Calculated properties

| compound | symmetry | case | functional | result | lab value |
|---|---|---|---|---|---|
| brannerite-type magnesium metavanadate | - | - | r2SCAN0 | unit-cell parameter a 9.242 angstrom; unit cell dimension b 3.436 angstrom; cell length c 6.762 angstrom; ∠(a, c) 109.73 deg | a = 9.279, b = 3.502, c = 6.731 Å (powder, X-ray diffraction, on the paper's own axes) |
| Fe2LaGe2 | I4/mmm, tetragonal | - | MACE-MPA-0 (machine-learned potential) | lowest optical phonon frequency at Γ (imaginary shown as negative) 83.96 cm^-1 | - |
| 2H-tungsten diselenide | P6_3/mmc, hexagonal | (Cl_Se–v_Se) defect complex | HSE06 | pairing energy for Fermi level at the valence band maximum (energy released on pairing) 0.14 eV; pairing energy for Fermi level in the middle of the gap (energy released on pairing) 0.25 eV; pairing energy for Fermi level at the conduction band minimum (energy released on pairing) 0.72 eV; pairing energy for neutral pair from neutral constituents (energy released on pairing) 0.77 eV | - |
| C14H15FO3S | P-1 | - | r2SCAN+rVV10 | average net Bader charge per C atom 0.21 e; average net Bader charge per H atom 0.09 e; average net Bader charge per O atom -1.21 e; average net Bader charge per S atom 0.06 e; average net Bader charge per F atom -0.70 e | - |